Calculations on a slab model of the (11-20) surface of Mn3N (manganese nitride) (about 8 Å thick, with Ni for the outermost Mn) with PBEsol+DMFT yield an electronic specific-heat coefficient γ of 16.800 mJ/(mol K²). In the lab, MoB (I41/amd) shows a heat capacity of 39.4 J/(mol K) (polycrystal, 298.16 K, drop calorimetry). Calculations on tetragonal molybdenum monoboride (MoB) with r2SCAN, quasi-harmonic to first order, at constant pressure, with the electrons' part, if any yield a C_P (r²SCAN, T = 300 K) of 37.6 J/(mol K). With DFT-r2SCAN, we obtain for Ba3Ag2N (barium silver nitride) [C2/c] a hull distance of 105 meV per atom, a cohesion energy of 3.11 eV per atom, a DOS at the Fermi level of 0.45 per eV per atom, a γ_band of 6.42 mJ/(mol K²) and a crystallographic density D_x of 5.21 g cm⁻³. Calculations on Ti5NbC4 (titanium niobium carbide) [C2/m] with DFT-r2SCAN yield a hull distance of 75 meV per atom, a cohesion energy of 6.83 eV per atom, a DOS at the Fermi level of 0.58 per eV per atom, a γ_band of 13.6 mJ/(mol K²) and a crystallographic density D_x of 5.13 g cm⁻³. Calculations on a (110)-oriented surface of Co-Pd compound Co5Pd [P4/mmm] (3.6 Å film) with PBEsol+DMFT yield an electronic specific-heat coefficient γ of 258.18 mJ/(mol K²). With DFT-r2SCAN, we obtain for AgAu12In6 [P-1] a hull distance of 45 meV per atom, a cohesion energy of 3.21 eV per atom, a DOS at the Fermi level of 0.33 per eV per atom, a γ_band of 14.6 mJ/(mol K²), a crystallographic density D_x of 13.82 g cm⁻³ and a formation enthalpy with spin-orbit coupling of -0.144 eV per atom. With PET-MAD, harmonic, at constant volume, on a structure that the potential relaxed and DFT didn't, we obtain for Ba2Ge2Bi [C2/m] a harmonic phonon heat capacity at 298 K calculated with a machine-learned potential of 122.0 J/(mol K). With r2SCAN+rVV10, we obtain for Fr2CuBrCl3 [I4mm] a hull distance of 35 meV per atom, a DOS at the Fermi level of 0.12 per eV per atom, a γ_band of 1.96 mJ/(mol K²), a crystallographic density D_x of 5.20 g cm⁻³ and a formation enthalpy with spin-orbit coupling of -1.572 eV per atom.